Calculated properties

impurity atom of magnesium in the Al5Ga31N36 lattice | VASP (PBE+U) | level above the valence edge 0.3590 eV | barrier to hole capture 0.000238 eV | DLTS peak temperature 144 K | luminescence energy 2.80 eV
GaAs:Zn,S ([Zn] = 10^20.7 cm⁻³, [S] = 10^17.3 cm⁻³) grown at 1000 °C with anion share 0.68 | HSE (33% exact exchange) defect energies in mass action | log10 of the holes per cm³ 20.52 | log10 of the compensating charge per cm³ 19.86 | log10 of the solubility per cm³ 20.34 | supersaturation 0.143 eV
4H-S2Sn in P6_3mc, hexagonal | r²SCAN+rVV10, averaged at 300 K | mean hole mass 1.39 mₑ
AcTc4Ga2 in Cmmm | r2SCAN | density 9.55 g/cm³ | energy above competing phases 37 meV/atom | cohesive energy 5.18 eV/atom | states at Fermi level 0.73 per eV per atom
monoclinic O6SnTi2 in C2/m, monoclinic | r2SCAN | volume 11.7 Å³/atom
cubic AsPdSe in P2_13, cubic | r2SCAN | volume 19.3 Å³/atom; vs experiment: volume = 18.87 Å³/atom (diffraction)
monoclinic BBeH6Li in Cc, monoclinic | PBE | density 0.64 g/cm³ | energy above competing phases 55 meV/atom | cohesive energy 2.99 eV/atom
orthorhombic CuLaRaSe3 in Cmcm, orthorhombic | HSE06 | computed band gap 2.07 eV
tetragonal Al2MnTe4 in I-42m, tetragonal | r2SCAN | volume 31.9 Å³/atom
Mg2Si in Fm-3m, -1.5% biaxial strain in the (001) plane | PBEsol | lowest optical phonon at the zone centre (negative if imaginary) 256.3 cm⁻¹
cubic GaPtZn in F-43m, cubic | phonons alone in PBEsol, at 300 K | mean free path of electrons at 300 K 10.6 nm
orthorhombic BaGeNi2 in Pmmn, orthorhombic | r2SCAN | energy of formation -0.39 eV/atom
monoclinic F6FeMn in C2/c, monoclinic | r2SCAN | net moment 0.00 μB/atom
orthorhombic BiBr5Cs2 in Pnma, orthorhombic | r²SCAN+rVV10 | volume 37.0 Å³/atom
hexagonal Au3Cs in P-62m, hexagonal | r2SCAN | density 9.41 g/cm³ | energy above competing phases 7 meV/atom | cohesive energy 3.00 eV/atom | states at Fermi level 0.27 per eV per atom
cubic Al2CTh3 in P4_132, cubic | r2SCAN | volume 23.3 Å³/atom
tetragonal H5K2Pt in P4/mmm, tetragonal | r²SCAN+rVV10 | net moment 0.00 μB/atom
black As, sheet, N = 3 layers | PBE+D3(BJ) | cleavage energy 0.67 J/m2
BaSc(BO3)(CO3) in R3c | r2SCAN | net moment 0.00 μB/atom
Tl2SeO3 in C2 | r²SCAN+rVV10 | density 7.44 g/cm³ | cohesive energy 3.58 eV/atom
Ni2SnS4 in Cmmm | r2SCAN | net moment 0.00 μB/atom
trigonal GeH2SrZn in P3m1, trigonal | r2SCAN | net moment 0.00 μB/atom
alpha-BrHfN | r²SCAN+D4 | density 7.05 g/cm³ | energy above competing phases 11 meV/atom
monoclinic Cl2La3Si3 in C2/m, monoclinic | r²SCAN+rVV10 | density 4.70 g/cm³ | energy above competing phases -39 meV/atom | cohesive energy 5.26 eV/atom | states at Fermi level 0.29 per eV per atom